Calculated properties

rhombohedral Ce₃Li₃PuSe₈ [#166] was studied in r²SCAN+rVV10, where its μ_0M_s equals 0.21 T and its spin polarization ratio at the Fermi level equals 100 %. Within r²SCAN+U, Cs3CrF6 [C2/m] is found to have a μ_0M_s of 0.17 T. tetragonal MnNi₉Sn₂ [#123] was studied in r2SCAN, where its μ_0M_s equals 0.54 T and its spin polarization ratio at the Fermi level equals -49 %. Within r²SCAN+rVV10, monoclinic AgNpSrTe₃ [#11] is found to have a μ_0M_s of 0.24 T. tetragonal AlNi₁₅Ti₄ [#123] was studied in r2SCAN, where its μ_0M_s equals 0.011 T and its spin polarization ratio at the Fermi level equals -45 %. hexagonal SnY₂ [#189] was studied in r2SCAN, where its μ_0M_s equals 0.26 T and its spin polarization ratio at the Fermi level equals 81 %. Within r²SCAN+U, tetragonal Cs₂F₆MnRb [#87] is found to have a μ_0M_s of 0.24 T. Within r2SCAN, FeNiPt [Amm2] is found to have a μ_0M_s of 1.31 T and a spin polarization ratio at the Fermi level of -53 %. Within r2SCAN, Cs4AmF10 [C2/m] is found to have a μ_0M_s of 0.10 T. Within r2SCAN, ScRu2 [Fd-3m] is found to have a μ_0M_s of 0.071 T and a spin polarization ratio at the Fermi level of -40 %. Tl3Pu2ZrS6 [C2/m] was studied in r²SCAN+rVV10, where its μ_0M_s equals 0.42 T and its spin polarization ratio at the Fermi level equals 100 %. Within r²SCAN+U, rhombohedral Cl₆UY [#148] is found to have a μ_0M_s of 0.14 T. Within r2SCAN, monoclinic AmK₄Nb₅O₁₅ [#12] is found to have a μ_0M_s of 0.24 T and a spin polarization ratio at the Fermi level of 14 %. orthorhombic PdTe₂Y₆ [#62] was studied in r²SCAN+rVV10, where its μ_0M_s equals 0.012 T and its spin polarization ratio at the Fermi level equals 5 %. Within r2SCAN, hexagonal Mn3Ge [P63/mmc] is found to have a μ_0M_s of 0.56 T and a spin polarization ratio at the Fermi level of -27 %. As measured, Mn3Ge (D0_22, I4/mmm) has a saturation magnetisation of 0.09 T (298 K). monoclinic CrBr₂·2H₂O [#12] was studied in r²SCAN+U+rVV10, where its μ_0M_s equals 0.37 T. orthorhombic CrMnTi [#74] was studied in r2SCAN, where its μ_0M_s equals 0.25 T and its spin polarization ratio at the Fermi level equals 13 %. La8Co4Ag [C2/m] was studied in r2SCAN, where its μ_0M_s equals 0.012 T and its spin polarization ratio at the Fermi level equals 5 %. Within r2SCAN, orthorhombic AgCrMnS₄ [#74] is found to have a μ_0M_s of 0.54 T and a spin polarization ratio at the Fermi level of 98 %. Within r2SCAN, rhombohedral Ca₄N₈Pu₃Ti [#166] is found to have a μ_0M_s of 0.62 T and a spin polarization ratio at the Fermi level of 100 %. monoclinic Ca₆NPd₂ [#14] was studied in r2SCAN, where its μ_0M_s equals 0.015 T and its spin polarization ratio at the Fermi level equals -10 %. Eu6SbO12 [R-3] was studied in r2SCAN, where its μ_0M_s equals 1.51 T and its spin polarization ratio at the Fermi level equals 100 %. trigonal Cr₃O₈Tl [#147] was studied in r²SCAN+U, where its μ_0M_s equals 0.20 T. monoclinic CoFeS₄ [#10] was studied in r2SCAN, where its μ_0M_s equals 0.14 T and its spin polarization ratio at the Fermi level equals 100 %. Within r2SCAN, cubic CuFePt₆ [#225] is found to have a μ_0M_s of 0.45 T and a spin polarization ratio at the Fermi level of 14 %. Experiment gives CuFePt6 (alloy, Pm-3m) a saturation moment per atom of 0.5125 μB (5 K, SQUID magnetization at 5 T). orthorhombic Co₃Ge₂ [#63] was studied in r2SCAN, where its μ_0M_s equals 0.25 T and its spin polarization ratio at the Fermi level equals 18 %. Within r2SCAN, hexagonal AgSb₃Ti₅ [#193] is found to have a μ_0M_s of 0.039 T and a spin polarization ratio at the Fermi level of -6 %. Within r²SCAN+U, monoclinic KNiGa₂(PO₄)₃·2H₂O [#15] is found to have a μ_0M_s of 0.082 T. orthorhombic B₅O₁₂Yb₃ [#53] was studied in r2SCAN, where its μ_0M_s equals 0.19 T. Ba2MnSe4 [Pnma] was studied in r²SCAN+rVV10, where its μ_0M_s equals 0.17 T and its spin polarization ratio at the Fermi level equals 100 %. Hf3VFe4 [P4/mmm] was studied in r2SCAN, where its μ_0M_s equals 0.22 T and its spin polarization ratio at the Fermi level equals 25 %. Within r2SCAN, rhombohedral Co₂CuSc₄Zn [#166] is found to have a μ_0M_s of 0.075 T and a spin polarization ratio at the Fermi level of 11 %.